Q: What does r2SCAN give for Ca$_{2}$MnIr$_{3}$ (R$\bar{3}$m, no. 166)?
A: The cell volume per atom is 18 Å3/atom.

Task: estimate the r2SCAN result for CuWO4 (P-1).
Answer: shear modulus G 28.0 GPa, Young modulus 74.7 GPa, Poisson's ratio (μ) 0.33, D$_{calc}$ 6.07 g/cm3, hydrostatic bulk modulus 56.2 GPa and Ranganathan–Ostoja-Starzewski anisotropy index 5.7
When CuWO4 (distorted wolframite, P-1) is measured, the density is 7.79 g/cm³ (single crystal, X-ray density, X-ray diffraction). When CuWO4 (triclinic cuproscheelite, P-1) is measured, the bulk modulus is 139 GPa (high-pressure powder x-ray diffraction).

Task: estimate the r²SCAN with HSE06 band edges result for a Zn vacancy in Zn$_{2}$GeSiN$_{4}$ (I$\bar{4}$, no. 82) (site 2c at 0 0.5 0.25, in equilibrium with the phases into which the crystal would decompose).
Answer: energy of defect formation with the Fermi level at the gap centre 4.35 eV

Task: estimate the r2SCAN result for Zr$_{5}$Al$_{3}$P (P6$_{3}$/mcm, no. 193) (remark: metallic, and in good metals electrons carry most of the heat).
Answer: K/μ 1.67, longitudinal wave velocity 6.09 km s⁻¹, v$_{t}$ 3.52 km s⁻¹, average sound velocity 3.90 km s⁻¹, Debye temperature 429 K and minimum phonon thermal conductivity 0.99 W/m-K

Task: estimate the r²SCAN+D3(BJ) result for C$_{4}$H$_{20}$Cl$_{6}$Ir$_{2}$O$_{6}$ (P$\bar{1}$, no. 2) (+1.6% biaxial strain in the (001) plane) (remark: doubtful).
Answer: directionally averaged hole effective mass (harmonic mean) 6.938 mₑ

Q: What does r2SCAN give for In$_{2}$AlF$_{6}$ (C2/m, no. 12) (remark: has imaginary modes; may be too low, without LO-TO splitting)?
A: The frequency of the highest phonon mode is 629 cm⁻¹.

Q: What does r²SCAN+U give for NaHf$_{2}$VF$_{11}$ (C2/m, no. 12)?
A: The ΔE$_{hull}$ is 0.0 meV per atom, the D$_{calc}$ is 4.94 g/cm3 and the heat of formation with spin-orbit effects included is -3.761 eV per atom.

Task: estimate the mBEEF result for a KAuCl2(100) slab (C2/m) (12.2-Å-thick slab).
Answer: computed energy gap 4.0 eV